| Compound | Space group | Case | Theory | Remark | Volume per atom [Å³/atom] | observed |
|---|---|---|---|---|---|---|
| Zr2PtSi2 | Immm | - | OFR2 | - | 16.7 | - |
| tetragonal LuIrPt2Si | No. 99 | - | DFT (PBEsol) | - | 17.0 | - |
| cubic BN | - | uniaxial strain ∥ [001]: +1% | DFT-LDA | - | 5.8 | unstrained BN (F-43m): volume 5.91 Å³/atom (diffraction) |
| monoclinic CaSe2 | No. 15 | - | PET-OMat-S (machine-learned potential) | - | 26.6 | - |
| Na2Si2O5·10H2O | C2 | - | r²SCAN+rVV10 | - | 8.0 | - |
| monoclinic ordered BaSn0.75Ge2.25 | No. 8 | - | PET-MAD-S 1.6 (machine-learned potential) | - | 26.8 | - |
| tetragonal YNi4Al8 | No. 139 | - | r2SCAN meta-GGA | - | 14.2 | - |
| monoclinic ordered WS1.5Se0.5 | No. 8 | - | GFN1-xTB (tight binding) | doubtful: it relaxed to a cell whose proportions differ from the given one's by over 8% | 17.3 | - |
| cubic OsPdAs | No. 216 | - | r²SCAN-L | - | 16.3 | - |
| monoclinic BaTeS2O8 | No. 12 | - | r2SCAN meta-GGA | - | 14.8 | - |
| cubic perovskite SrNbO3 | No. 221 | - | DFT (PBEsol) | - | 13.0 | SrNbO3 (Pnma): volume 13.07 Å³/atom (diffraction) |
| tetragonal BeZn2CdTe4 | No. 111 | - | r²SCAN+SOC | - | 28.6 | - |
| orthorhombic ordered PbSi0.5Ge1.5 | No. 44 | - | HSE06 hybrid DFT | - | 28.0 | - |
| Heusler MnFe2Si | - | uniaxial strain ∥ [001]: +0.75% | MS0 | - | 10.4 | unstrained MnFe2Si (Fm-3m): volume 10.92 Å³/atom (diffraction) |
| orthorhombic ordered ZnS0.25Se0.5Te0.25 | No. 25 | - | PET-OMAD-S (machine-learned potential) | - | 22.9 | - |
| Zr2Ga3 | Fdd2 | - | r2SCAN meta-GGA | - | 17.9 | volume 17.85 Å³/atom (diffraction) |
| MoPt2-type VPt2 | Immm | - | DFT (PBEsol) | - | 14.2 | volume 14.39 Å³/atom (diffraction) |
| hexagonal BaZnOTe | No. 186 | - | r²SCAN+rVV10 | - | 25.4 | - |
| orthorhombic Mg6Pb2Ge | No. 71 | - | r2SCAN meta-GGA | - | 24.8 | - |
| monoclinic Li4Pt21Cu14 | No. 12 | - | r2SCAN meta-GGA | - | 13.7 | - |
| tetragonal La2Sb | No. 129 | - | HISS | - | 33.5 | La2Sb (I4/mmm): volume 32.32 Å³/atom (diffraction) |
| K6PdI4 | R-3c | - | r²SCAN+rVV10 | - | 41.5 | - |
| monoclinic C12H13N5O5 | No. 4 | - | r²SCAN+rVV10 | - | 8.9 | - |
| BaEuZr2O6 | P4/mmm | - | HSE06 hybrid DFT | - | 14.4 | - |